Formula & Space group & System & Functional & Remark & Result & measured \\
\hline
RuRh$_8$ & I4/mmm & - & r²SCAN & - & spectral position of the reflectivity minimum 410 nm; dip reflectance 75 % & - \\
Cd$_5$Te$_4$S & R3m & mobile electrons & r2SCAN+SOC & The undoped crystal's own electrons and holes change the coefficient by 10 μV/K or more up to 10¹⁸ per cm³ at 900 K, and the second set's often at heavier doping and lower temperature too. Those values hang on the gap, and on giving electrons and holes the same relaxation time. r2SCAN usually makes a gap too narrow. HSE06 gives these bands a gap of 0.84 eV & S (900 K, doping 1e+18 cm⁻³) -268 μV K⁻¹; S (900 K, doping 1e+19 cm⁻³) -194 μV K⁻¹; S (900 K, doping 1e+20 cm⁻³) -69 μV K⁻¹ & - \\
CsInSnCl6 & P312 & - & r2SCAN+rVV10 & - & effective mass of conduction electrons within the a–b plane 1.6 mₑ; electron m* (∥ c) 1.1 mₑ & - \\
SrAl$_2$O$_4$ & P2$_1$/c & - & r²SCAN & - & V/N 14 Å^3/atom & SrAl2O4 (P21): volume = 13.71 Å³/atom (diffraction) \\
zinc-blende BN & - & vacant N site adjacent to a S-on-N substitution ($\mathrm{Va_{N}}$–$\mathrm{S_{N}}$) & PBE0 & S_N–v_N(0) can rearrange into a lower defect; S_N–v_N can rearrange into a lower defect & donor level (+/0) above E$_v$ 3.95 eV & - \\
MnPtF$_6$ & R$\bar{3}$ & - & r2SCAN+U & - & n(Mn 3d) per atom summed over filled states 5.1; Mn 3d-band center vs. VBM (occupied states) -1.66 eV; n(Pt 5d) per atom summed over filled states 7.4; Pt 5d-band center vs. VBM (occupied states) -3.69 eV; n(F 2p) per atom summed over filled states 5.6; F 2p-band center vs. VBM (occupied states) -4.29 eV & - \\
Fr3Os2O8 & R-3m & - & HSE & - & largest magnitude of the magnetisation integrated over one Os-centred atomic sphere 0.52 μB; largest magnitude of the magnetisation integrated over one O-centred atomic sphere 0.14 μB & - \\
Ni5Al3 & Im-3m & - & MACE-MPA-0 (machine-learned potential) & - & formation energy per atom -0.5 eV per atom & - \\